According to r2SCAN with spin–orbit coupling, Pb6Se5S (C2/m, #12) has a valence-band spin splitting Δv of 0.00 meV, a valence-band spin-splitting constant of 0.00 eV Å, a spin-orbit-induced spin splitting in the conduction band of 0.00 meV and a coefficient α of the linear-in-k spin splitting in the conduction band of 0.00 eV Å. At the r2SCAN level, Sr2AgAu6Si (C2/m, #12) shows an unscreened Drude plasma energy of 4.04 eV, a lowest of the three principal unscreened plasma energies of 3.12 eV, a LSPR quality factor −ε′/ε″ (λ = 633 nm) of 0.66, a solar-weighted absorptance of an optically thick sample of 35 %, a fraction of daylight transmitted by a 10-nm-thick film of 34 % and a hyperbolic window width of 0.00 eV. At the r2SCAN level, non-crystalline Ta0.65N0.35 (remark: a learned potential made the glass; some cells are partly ordered; not converged) shows a Seebeck coefficient α (T = 300 K) of -4.4 μV/K. According to MACE-MPA-0 (machine-learned potential), Cr3Si (Pm-3n, #223) has an average volume per atom of 11 Å^3/atom. Measurements on it find a volume of 11.81 Å³/atom (diffraction). According to LDA, KCu3S2 (C2/m, #12) has a formation energy per atom of -0.5 eV per atom. According to r2SCAN with HSE06 band edges, N_{O} in LuBi3O6 (R-3, #148) (18f position, fractional coordinates 0.05, 0.2, 0.39, synthesis conditions most favouring the defect) (remark: further charges may be stable) has an E_form at the VBM (q = +1) of 2.36 eV and an E_form at the VBM (q = -1) of 4.28 eV. According to r2SCAN, the (111) surface plane of LiSr3Zr4(AsO4)8 (P1, #1) (remark: may be polar) has a surface formation energy of 0.5 J m⁻². At the r2SCAN+rVV10 level, LaNCl3 (P-1, #2) shows an electron band mass of 5.90 m_0. At the HISS+SOC level, SC16 GaAs shows a calculated largest energy gap near the Fermi level of 0.231 eV and a calculated highest occupied to lowest unoccupied eigenvalue gap of 0.231 eV. Experimentally, GaAs (sphalerite, F-43m) has a band gap of 1.43 eV (at Γ). At the r2SCAN level, gamma-brass Fe2Zn11 shows an average volume per atom of 14 Å^3/atom. At the HSE06 with spin–orbit coupling level, KPt2Se3 (R-3m) shows a 900 K thermoelectric power (TEP) without doping of -533 μV/K. At the HSE06 level, ErAcO3 (Pnma, #62) (remark: 4f levels left out) shows a calculated band-gap energy of 5.9 eV. According to r2SCAN, cubic Laves phase CaNi2 (remark: the magnetic order is undecided) has a largest site-resolved magnetic moment of 0.25 Bohr magnetons, a net magnetization of 0.10 T, an abs((N_↑ − N_↓)/(N_↑ + N_↓)) at EF of 15 % and an energetic preference for ferromagnetism over the lowest-lying alternative ordering of 3 meV per magnetic atom. According to r2SCAN+U and HSE06, Bi2NiAlO6 (R3, #146) has a highest LO frequency of the IR-active modes of 650 cm⁻¹. According to r2SCAN+rVV10, CsIrGa4Ge2 (P4/mmm) has a mass density of 6.87 g/cm^3, an energy relative to competing phases of 97 meV per atom, a cohesion energy of 3.79 eV per atom and a DOS at the Fermi level of 0.40 per eV per atom. At the r2SCAN with HSE06 band edges level, Zn_{Te} in ZnBe3Te4 (P-43m, #215) shows a (2-/-) double acceptor level above the valence band of 2.50 eV and a (2-/-) double acceptor level below the conduction band of 0.22 eV. At the r2SCAN level, Tm2Ti2O7 (Fd-3m, #227) shows a pressure shift rate of the highest-frequency vibrational mode of 4.6 cm-1/GPa, a Grüneisen constant of the highest-frequency vibration of 1.22, a minimum mode Grüneisen parameter for frequencies at or above 50 cm-1 of 0.0 and a B of 212 GPa. At the r2SCAN+rVV10 level, C12H8F2N2 (P2_1/c, #14) shows a Bader partial charge averaged over C sites of 0.14 e, a Bader partial charge averaged over H sites of 0.09 e, a Bader partial charge averaged over N sites of -0.52 e and a Bader partial charge averaged over F sites of -0.69 e. At the HSEsol level, MnCo2Sn (Fm-3m, #225) (under biaxial strain of +1% in the (111) plane) shows a DOS near EF (about ±0.2 eV) of 0.566 states/eV per atom, a degree of spin polarisation around EF of -49.91 % and a maximum local spin moment of 3.803 Bohr magnetons. In the lab, unstrained MnCo2Sn (L2_1, Fm-3m) shows an ordered moment of 4 μB (for Mn). At the r2SCAN+U level, NiAlCrO4 (P41) shows a distance between the nearest aluminum and oxygen atoms of 1.88 angstrom, a distance between the nearest nickel and oxygen atoms of 1.96 angstrom and a distance between the nearest chromium and oxygen atoms of 1.97 angstrom. According to r2SCAN+U, MnNb(PO4)2 (P2_1/m, #11) has a me*[010] of 7.0 m_0 and an electron effective mass along [100] of 8.4 m_0. According to r2SCAN, CsCuSe (Cmcm, #63) (+2.4% strain along [100], no Poisson relaxation) has a lowest Γ-point phonon frequency excluding acoustic modes (imaginary reported as negative) of 22.00 cm⁻¹, an average ε∞ of 3.967 and an isotropically averaged refractive index n(λ → ∞) of 1.992. At the r2SCAN level, EuNiSi2 (Cmcm, #63) shows a Drude plasma frequency of 2.76 eV, an rms band velocity at the Fermi level of 2.97 ×10⁵ m/s, a product of resistivity and mean free path of 20.9 ×10⁻¹⁶ Ω m², a min. plasma freq. of 2.25 eV, a maximum Drude plasma frequency of 3.02 eV and a ρλ product along the best axis of 17.4 ×10⁻¹⁶ Ω m². According to r2SCAN, Al2AsBi (I-42d, #122) has a mass density of 5.174 g/cm^3, an average nearest-neighbor distance of 2.546 angstrom, a lattice parameter along the a axis of 6.023 angstrom, a unit-cell edge length c of 11.95 angstrom and an average Al-site bond length (4 nearest neighbors) of 2.607 angstrom. According to PBEsol, Nb3RuCN3 (Pm, #6) (in the Mo3RuCN3 lattice) has a calculated band-gap energy of 0.0 eV. At the r2SCAN shifted to the HSE06 gap level, La3YN4 (P2/c, #13) shows a calculated blueshift of the absorption onset from the bandgap of 0.02 eV, a direct absorption edge (α = 10 μm⁻¹) of 1.16 eV, a 589 nm absorption coefficient due to k-conserving transitions of 18 per μm and a maximum theoretical PV efficiency for a 0.5-micrometer-thick absorber (direct absorption only) of 27.5 %. According to r2SCAN, NaZnP (P63/mmc) has an electron band mass of 0.16 m_0. At the r2SCAN+rVV10 level, Li2Te2O5 (P21/c) shows a rate of change of the band gap with pressure of -170 meV/GPa, a calculated V(dE_g/dV) of 4.73 eV, a calculated dE_g^dir/d ln V of 4.80 eV and a bulk modulus (K) of 27.9 GPa. At the HISS level, BaSr2Fe2O6 (I4/mmm) (remark: not the ground state) shows a magnetic moment of 0.9 μ_B/atom. At the r2SCAN level, LaNiZnGa2 (Imm2, #44) shows a La 5d partial density of states at the Fermi level per eV per La atom of 0.83, a La 4f partial density of states at the Fermi level per eV per La atom of 0.092, a Ni 3d partial density of states at the Fermi level per eV per Ni atom of 0.64, a Zn 3d partial density of states at the Fermi level per eV per Zn atom of 0.014, a Ga 4s partial density of states at the Fermi level per eV per Ga atom of 0.041 and a Ga 4p partial density of states at the Fermi level per eV per Ga atom of 0.39. According to r2SCAN+rVV10, the (101) surface plane of TbZrSb (I4/mmm, #139) (top layer half a layer of Zr, then Tb) has a surface formation energy of 1.7 J m⁻². According to r2SCAN, Ca3InO (P63/mmc) has an interband ε2 at 3 eV of 5.5 and an interband ε2 at 5 eV of 5.0.